Computed values

- palladium disulfide/tin disulfide heterobilayer: r2SCAN+rVV10 with HSE06 band edges electron barrier from the lower sheet into the upper 0.888 eV
- SrCaAgZn (Amm2): r²SCAN shear modulus 13.0 GPa, Young's modulus 34.3 GPa, Poisson ratio 0.32, density 4.29 g/cm³, hydrostatic bulk modulus 30.7 GPa, universal anisotropy index 0.53
- Cr2RuRh (Pmmn): r²SCAN shear modulus 96.8 GPa, Young's modulus 250 GPa, Poisson ratio 0.29, density 9.58 g/cm³, hydrostatic bulk modulus 198 GPa, universal anisotropy index 0.35
- Zn7P10 (Fdd2), As on P's site, site 16b at 0.08 0.25 0.21, in the growth that favours it most: r2SCAN with HSE06 band edges (remark: Its formation energy is below zero at every Fermi level, so either the crystal takes up this defect in bulk, or a competing phase that would limit it isn't listed) formation energy with Fermi level at valence band top (charge 0) -0.11 eV
- CdGa₄P₄Se (R3m), +1% uniaxial strain along [0001]: HSE calculated band gap 2.1 eV
- L12 CrPt3 (Pm-3m), +1.5% biaxial strain in the (001) plane, other dimensions held: r²SCAN density of states within about 0.2 eV of the Fermi level 1.317 states/eV per atom, spin polarisation near the Fermi level 49.61 %, largest spin moment on one atom 3.260 μB, energy relative to the unstrained cell 10.31 meV/atom, mean in-plane stress, positive in tension 7.102 GPa; vs expt.: unstrained CrPt3 (Pm-3m): ordered moment = 2.88 μB (for Cr, polarized neutron diffraction)
- Cu₂AgZn (Pmmn): r²SCAN reflectance (450 nm) 65 %, reflectance (550 nm) 83 %, reflectance (633 nm) 89 %, reflectance (650 nm) 90 %
- Na₃PuO₄(O₂) (P2₁/c): r²SCAN mean electron mass 17.00 m_e
- Al7O3(PO4)5 (P1): HSE calculated least direct gap 7.18 eV
- CsAgHg₂Cl₆ (C2/c): r2SCAN+rVV10 mean Bader basin volume (Cs) 36.4 Å³, mean Bader basin volume (Ag) 23.7 Å³, mean Bader basin volume (Hg) 22.7 Å³, mean Bader basin volume (Cl) 30.8 Å³
- ZrInBi (I4/mmm): r2SCAN+rVV10 nearest neighbours (In–Bi) 2.99 Å, nearest neighbours (Zr–In) 3.08 Å
- Ba₃Y₂O₆ (I4/mmm), yttrium-on-barium antisite defect, site 2a at 0 0 0, in the growth that favours it most: r2SCAN with HSE06 band edges (remark: further charges may be stable) formation energy with Fermi level at valence band top (charge +1) -2.99 eV